Simulation summary

(110)-oriented CuIn2La surface in Cmcm, #63, slab thickness = 8.3 Å; rMS-RPBEl; workfunction 3.9 eV
AuCu2Pd6Zn3 in Cmmm, #65; AM05; mean density of states in a window of roughly ±0.4 eV centred on EF 0.268 states/eV per atom
(11-20)-oriented Ni5O15Sr6 surface in R32, #155, outermost layer 2 Sr, subsurface SrO2, from the bulk band edges; r2SCAN+U; valence band maximum below the vacuum level 3.4 eV
BiGe3Sc8Te4 in R-3m, #166; DFT-r2SCAN; Fermi-level density of states g(EF) in the presence of SOC 0.22 per eV per atom
CrO12P3Ti2 in C2/c, #15; r2SCAN+U (remark: has imaginary modes; without LO-TO splitting); highest-frequency Γ mode without LO–TO splitting 1074 cm^-1
KNO2 in P21/c, (001) surface, 10.1 Å film; HSE12s; valence band maximum below the vacuum level 6.5 eV
B2Ca2O7Si in P-421m, #113, point defect H_i; DFT-HSE06; E(+/-) - E_VBM 4.36 eV; E_CBM - E(+/-) 3.37 eV
CRh3Yb in Pm-3m, #221; DFT-r2SCAN; average Bader charge of Yb 1.52 e; average Bader charge of Rh -0.24 e; average Bader charge of C -0.79 e
RuPtSb6 in C2/m; r2SCAN+rVV10; Fermi-level density of states g(EF) in the presence of SOC 0.003 per eV per atom
As2La in P21/c, #14; HSE06+SOC; undoped Seebeck coefficient at room temperature 14 uV/K; undoped Seebeck coefficient at 600 K -10 uV/K; undoped Seebeck coefficient at 900 K -21 uV/K
YAg2ScS4 in P2/m; DFT-r2SCAN; E_above_hull 45 meV atom⁻¹; cohesive energy 4.66 eV atom⁻¹; ρ 4.84 g/cm³
Pa2N2Po in I4/mmm; DFT-r2SCAN; Pa 6d partial density of states at the Fermi level per eV per Pa atom 0.18; Pa 5f partial density of states at the Fermi level per eV per Pa atom 1.83; N 2p partial density of states at the Fermi level per eV per N atom 0.014; Po 6p partial density of states at the Fermi level per eV per Po atom 0.034
orthorhombic BiO4Ta; DFT-r2SCAN; volume 14 Å^3/atom; vs experimental value: volume 13.72 Å³/atom (diffraction)
ZnGaON in Pmc21; DFT-r2SCAN; G 72 GPa; tensile modulus 189 GPa
4H-CSi, external pressure of 5 GPa; DFT-r2SCAN (remark: without LO-TO splitting); highest-frequency Γ mode without LO–TO splitting 949 cm^-1; vs experimental value: CSi (3-layer polytype, F-43m) at ambient pressure: highest zone-centre phonon 795 cm⁻¹ (Raman)
(21-34)-oriented In6O12Sb surface in R-3, #148, outermost layer InO3, subsurface In4SbO6; DFT-r2SCAN; workfunction 6.5 eV
FeNpO6Ra2 in I4/mmm, #139; r2SCAN+U; Fe-site μ_spin magnitude (incl. SOC) 3.37 μB; Np-site μ_spin magnitude (incl. SOC) 1.07 μB; net spin moment with SOC 4.94 μB per formula unit
AgS4ScSn in Imma, #74; PET-OMat-S (machine-learned potential); ΔHf -0.9 eV atom⁻¹
Sc4SbTe2Se in P2/m; DFT-r2SCAN; Fermi-level density of states g(EF) in the presence of SOC 0.56 per eV per atom
Na2O6SnTe in P-31c, #163; DFT-r2SCAN; Te-site Vzz 1.82 ×10²¹ V/m²; electric field gradient asymmetry η at the tellurium nucleus 0.00; O-site Vzz 10.8 ×10²¹ V/m²; electric field gradient asymmetry η at the oxygen nucleus 0.63; magnitude of CQ(O) 6.71 MHz; position of the highest-frequency peak in the oxygen NQR spectrum 1.89 MHz
Ag6F8Sr in R-3, #148, point defect S_F (7-fold site), 1/16 substitution; DFT-r2SCAN; calculated largest spacing between adjacent energy levels near the Fermi level 0.959 eV; calculated HOMO-LUMO gap 0.000 eV
BCoFe in P4/mbm, #127; DFT-r2SCAN; ρ 7.84 g/cm³; formation energy with respect to competing phases 48 meV atom⁻¹; cohesive energy 5.40 eV atom⁻¹; D(EF) 0.68 per eV per atom
Ac4F2O2S3 in P-3m1, #164; DFT-HSE06; calculated direct gap Eg^dir 3.94 eV; calculated electronic band gap Eg with SOC included 3.79 eV; calculated spin-orbit-corrected direct band-gap energy 3.83 eV
K5Se2Te in I4/m, #87; an independent-particle absorption spectrum (r2SCAN, shifted to HSE06's gap); calculated absorption onset relative to the band gap 1.27 eV; birefringence at 589 nm 2.218
La2HfN2S2 in I4/mmm; DFT-r2SCAN; mh* (ab plane) 0.33 mₑ; c-axis hole mass mh,c 3.9 mₑ
ScAgZnAl in F-43m, on the lattice of ScCuZnAl; DFT-HSE06; frequency of the lowest Γ-point optical mode (negative values denote imaginary frequencies) 143.8 cm^-1
O9S3Sc2 in P63/m, #176; DFT-r2SCAN; average Bader charge of Sc 2.19 e; average Bader charge of S 2.68 e; average Bader charge of O -1.38 e
ScZr4Cu in P4/mmm; DFT-r2SCAN; Sc-site Vzz -0.28 ×10²¹ V/m²; electric field gradient asymmetry η at the scandium nucleus 0.00; magnitude of CQ(Sc) 1.51 MHz; position of the highest-frequency peak in the scandium NQR spectrum 0.324 MHz; Cu-site Vzz -3.03 ×10²¹ V/m²; electric field gradient asymmetry η at the copper nucleus 0.00
bixbyite In2O3 in Ia-3, C on O's site next to Zn on In's site; DFT-r2SCAN (remark: C_O–Zn_In(+5) may not be converged; C_O(+6) may not be converged); Eb (C_O•••••• + Zn_In′ -> (C_O-Zn_In)•••••, > 0 is attractive) 4.04 eV
BrNO3 in P212121, #19; r2SCAN+rVV10 (remark: without LO-TO splitting); highest-frequency Γ mode without LO–TO splitting 1601 cm^-1
NiAs-type MgSe in P63/mmc; DFT-PBEsol; VRH shear modulus G 35.19 GPa; VRH-averaged elastic modulus E 89.34 GPa; elastic stiffness constant C11 113.3 GPa; elastic stiffness constant C12 46.78 GPa; elastic stiffness constant C13 29.91 GPa
NaS4SiY in P21/m, #11; DFT-r2SCAN; dNN(Si–S) 2.09 Å; dNN(Y–S) 2.73 Å; dNN(Na–S) 2.88 Å